Computed values

crystal & space group & case & lab value & functional & remark & ε$_{s}$ \\
\hline
lutetium sulfide & #62 & - & - & r2SCAN+rVV10 & - & 17.0 \\
Sr(N$_{3}$)Cl & #11 & - & - & r2SCAN+rVV10 & - & 7.6 \\
Na2O & Fm-3m & - & static permittivity 15 (at 450 MHz) & r2SCAN+rVV10 & - & 6.3 \\
Na$_{2}$Ni$_{3}$S$_{4}$ & #166 & - & - & r2SCAN meta-GGA & - & 18.0 \\
KNi$_{2}$S$_{3}$ & #164 & - & - & r2SCAN meta-GGA & - & 14.6 \\
aluminum phosphide & #186 & 10 GPa & AlP (zincblende, F-43m) at ambient pressure: static permittivity 9.8 (298 K) & DFT (PBE) & - & 10.1 \\
Ca$_{3}$MgF$_{8}$ & #71 & - & - & DFT (PBE) & - & 6.8 \\
tetragonal davemaoite (calcium metasilicate) & - & - & CaSiO3 (wollastonite, P-1): static permittivity 6.17 (293 K) & r2SCAN meta-GGA & - & 18.6 \\
MgSiO3 & R3c & - & MgSiO3 (phase not stated): static permittivity 6 (ceramic, at 1 MHz) & DFT (PBEsol) & - & 12.9 \\
NaAlSeS & #46 & - & - & r2SCAN+rVV10 & - & 13.1 \\
MgZnO2 & R3m & +1.6% biaxial strain in the (0001) plane & - & DFT (PBEsol) & - & 8.0 \\
Ba3CaLa8Se16 & P-4 & - & - & r2SCAN+rVV10 & - & 20.0 \\
cuprite (cuprous oxide) & - & 10 GPa & Cu2O (cuprite, Pn-3m) at ambient pressure: static permittivity 7.1 & DFT (PBEsol) & doubtful & 12.6 \\
lithium tetrafluoroaluminate & #82 & - & - & r2SCAN+rVV10 & - & 2.4 \\
cesium lanthanum double tungstate & #126 & - & - & r2SCAN meta-GGA & - & 9.1 \\
BeZn$_{2}$S$_{3}$ & #156 & - & - & DFT (PBEsol) & - & 8.6 \\
CaCAs$_{2}$ & #166 & - & - & DFT (PBEsol) & doubtful & 21.7 \\
In$_{4}$Al$_{2}$P$_{5}$As & #25 & - & - & DFT (PBEsol) & doubtful & 13.0 \\
lead(II) oxide & #129 & - & static permittivity 25.9 (tetragonal) & r2SCAN meta-GGA & - & 14.5 \\
diamond (carbon) & - & - & static permittivity 5.7 (diamond, CVD) & DFT-LDA & - & 5.8 \\
boron nitride & #194 & - & static permittivity 4.1 (hexagonal, ceramic) & r2SCAN meta-GGA & - & 5.0 \\
Na$_{3}$SCl & #186 & - & - & r2SCAN+rVV10 & - & 4.8 \\
Ca2BN2(N3) & C2/m & - & - & HSE06 hybrid DFT & - & 7.5 \\
AlGaN2 & P3m1 & - & - & DFT (PBE) & - & 9.7 \\